{"compound": "Ti3VSi2N2", "space_group": "P-3m1, No. 164", "method": "PBEsol+DMFT", "γel [mJ/(mol K²)]": 11.200}
{"compound": "RuCo2NiAl2", "space_group": "P3m1, No. 156", "method": "PBEsol+DMFT", "γel [mJ/(mol K²)]": 33.522}
{"compound": "NiZn2Si", "space_group": "I4/mmm", "system": "on the lattice of NiCu2Si", "method": "PBEsol+DMFT", "γel [mJ/(mol K²)]": 3.264}
{"compound": "VTaSi", "space_group": "P4/nmm, No. 129", "system": "on the lattice of HfTaSi", "method": "PBEsol+DMFT", "γel [mJ/(mol K²)]": 14.733}
{"compound": "RuPt4Au", "space_group": "Amm2, No. 38", "method": "PBEsol+DMFT", "γel [mJ/(mol K²)]": 24.024}
{"compound": "NiAuTe", "space_group": "F-43m", "system": "on the lattice of NiCuTe", "method": "PBEsol+DMFT", "γel [mJ/(mol K²)]": 3.273}
{"compound": "Ta2W4Mo", "space_group": "R-3m, No. 166", "method": "PBEsol+DMFT", "γel [mJ/(mol K²)]": 6.685}
{"compound": "Nb3ReSe8", "space_group": "Cm, No. 8", "method": "PBEsol+DMFT", "γel [mJ/(mol K²)]": 20.60}
{"compound": "Ni3Sb", "space_group": "Pm-3m, No. 221", "method": "PBEsol+DMFT", "γel [mJ/(mol K²)]": 16.124}
{"compound": "Zr2NbTe2", "space_group": "I4/mmm, No. 139", "method": "PBEsol+DMFT", "γel [mJ/(mol K²)]": 6.250}
{"compound": "CaNi2Sb2", "space_group": "I4/mmm", "system": "on the lattice of SrNi2Sb2", "method": "PBEsol+DMFT", "γel [mJ/(mol K²)]": 6.490}
{"compound": "orthorhombic dichromium boride (Cr2B)", "measured": "Sommerfeld coefficient 11.1 mJ/(mol K²) (from 2 to 10 K, from the heat capacity, on a polycrystal)", "method": "PBEsol+DMFT", "γel [mJ/(mol K²)]": 8.331}
{"compound": "Mn14FeAl", "space_group": "Amm2, No. 38", "method": "PBEsol+DMFT", "γel [mJ/(mol K²)]": 97.62}
{"compound": "VTiSiC3", "space_group": "P3m1, No. 156", "method": "PBEsol+DMFT", "γel [mJ/(mol K²)]": 8.034}
{"compound": "Ni5LiP", "space_group": "P4/mmm, No. 123", "system": "+4.5% uniaxial strain along [110]", "method": "PBEsol+DMFT", "γel [mJ/(mol K²)]": 28.581}
{"compound": "YFe2GeP", "space_group": "I4mm, No. 107", "system": "-1.2% uniaxial strain along [110]", "method": "PBEsol+DMFT", "γel [mJ/(mol K²)]": 8.365}
{"compound": "TiVGe", "space_group": "P4/nmm, No. 129", "method": "PBEsol+DMFT", "γel [mJ/(mol K²)]": 5.697}
{"compound": "Co2AlSi", "space_group": "Fm-3m, No. 225", "system": "(110) face, 3.9 Å film", "method": "PBEsol+DMFT", "γel [mJ/(mol K²)]": 11.716}
{"compound": "Ru2W3CN4", "space_group": "P3m1, No. 156", "system": "on the lattice of Ti2W3CN4", "method": "PBEsol+DMFT", "γel [mJ/(mol K²)]": 10.62}
{"compound": "Nb2Al", "space_group": "I4/mcm", "method": "PBEsol+DMFT", "γel [mJ/(mol K²)]": 5.559}
{"compound": "Co3Ga2Sn2", "space_group": "C2/m", "method": "PBEsol+DMFT", "γel [mJ/(mol K²)]": 22.008}
{"compound": "VWMoRu", "space_group": "F-43m, No. 216", "method": "PBEsol+DMFT", "γel [mJ/(mol K²)]": 11.860}
{"compound": "Zr6RuGa2", "space_group": "P-62m, No. 189", "method": "PBEsol+DMFT", "γel [mJ/(mol K²)]": 23.742}
{"compound": "Sc3CoCu2", "space_group": "Cmmm, No. 65", "system": "(010) face, 20.2 Å film", "method": "PBEsol+DMFT", "γel [mJ/(mol K²)]": 11.712}